DFT results

Compound & Symmetry & Case & Theory & Result & experiment \\
\hline
RbGeCl2F & Cm & - & HSE & computed direct band gap 3.93 eV & - \\
tetragonal ThRhGe & I4_1md & - & r²SCAN & formation energy from the elements -0.98 eV per atom & - \\
α-titanium(II) oxide & C2/m & - & PBEsol+DMFT at 600 K, paramagnetic & m*/m_band (DMFT) 1.3; electronic specific heat coefficient γ per formula unit from dynamical mean-field theory 1.6 mJ/(mol K²); largest equal-time local moment ⟨m_z²⟩^(1/2) from dynamical mean-field theory (DMFT) 1.48 μ_B; largest PM-state long-lived site magnetic moment along one axis calculated with DMFT 0.2 μ_B; energy gap from paramagnetic DMFT 0.0 eV & - \\
chalcopyrite zinc germanium diarsenide & I-42d & - & PET-OMAD-S (machine-learned potential) & average volume per atom 22.4 Å³ per atom & volume 22.40 Å³/atom (diffraction) \\
VRuAs & Pnma & - & r²SCAN & largest local moment 1.82 μ_B; magnetization 0.00 T; magnitude of the spin polarisation P at the Fermi energy 0.0 %; energy gain of the FM state over the most stable alternative spin configuration -99 meV per magnetic atom & - \\
B2 LiMg & Pm-3m & - & r²SCAN & formation energy from the elements -0.05 eV per atom & - \\
tetragonal Th2Al & I4/mcm & - & r²SCAN & formation energy from the elements -0.26 eV per atom & - \\
cubic Th2RhBi2 & Pn-3m & - & r²SCAN+D4 & volumetric mass density 10.98 g/cm3; ΔE vs. competing phases 113 meV atom⁻¹; DOS at EF 0.36 per eV per atom & - \\
Li2RhIn & F-43m & - & PET-OMAD-S (machine-learned potential) & average volume per atom 15.1 Å³ per atom & - \\
cubic Li2GaGe & Fm-3m & - & GGA-PBE & average volume per atom 15.5 Å³ per atom & - \\
Ti3C2As & P63/mmc & - & PBEsol with the coupling to phonons & Sommerfeld coefficient 14.49 mJ/(mol K²) & - \\
cubic CoAlF6 & Fm-3m & - & GGA-PBE & largest local moment 3.00 μ_B; magnetization 0.00 T; energy gain of the FM state over the most stable alternative spin configuration -11 meV per magnetic atom & - \\
hexagonal LiTi5Sb3 & P6_3/mcm & - & r²SCAN & volumetric mass density 6.30 g/cm3; ΔE vs. competing phases 102 meV atom⁻¹; cohesion energy 4.10 eV per atom; DOS at EF 0.47 per eV per atom & - \\
YZn3C & Cmcm & - & r²SCAN & volumetric mass density 6.31 g/cm3; cohesion energy 3.34 eV per atom; DOS at EF 0.357 per eV per atom & - \\
rhombohedral AlBP2 & R3m & -0.5% biaxial strain parallel to (11-20) & GGA-PBEsol & (11-20) out-of-plane strain 0.261 % & - \\
monoclinic Hg2CdO2 & C2/m & gap: HSE06, wavelength: 589, thickness: 500 & r²SCAN with independent particles and HSE06's gap & ε∞ (IPA) 7.24 & - \\
tetragonal NpAsTe & P4/nmm & - & GGA-PBE & volumetric mass density 9.58 g/cm3; ΔE vs. competing phases 21 meV atom⁻¹; cohesion energy 4.18 eV per atom; DOS at EF 2.02 per eV per atom & - \\
monoclinic Li2Cu2TeO6 & C2/m & - & r²SCAN & largest local moment 0.65 μ_B; magnetization 0.00 T; energy gain of the FM state over the most stable alternative spin configuration -14 meV per magnetic atom & - \\
rhombohedral niobium(IV) sulfide (NbS2) & R3m & - & GGA-PBE & volumetric mass density 3.92 g/cm3; ΔE vs. competing phases 1 meV atom⁻¹; cohesion energy 5.43 eV per atom; DOS at EF 0.95 per eV per atom & density 4.4 g/cm³ (rhombohedral, 298 K); NbS2 (phase not stated): cohesive energy 5.68 eV per atom \\
trigonal MgZnSSe & P3m1 & - & DFT-LDA & electron band mass 0.16 m_0 & - \\
LiLaGe & P-62m & (10-10) surface & GGA-PBE & surface energy γ 0.99 J/m2 & - \\
hexagonal NaSnN & P6_3mc & - & rev-vdW-DF2 & volumetric mass density 4.90 g/cm3; ΔE vs. competing phases 5 meV atom⁻¹ & - \\
orthorhombic TlInBr2 & Pmma & - & r²SCAN & average in-plane hole effective mass (r2SCAN) 0.27 m_0 & - \\
V2Ru4BeAs & P4/mmm & - & r²SCAN & compression modulus 257 GPa & - \\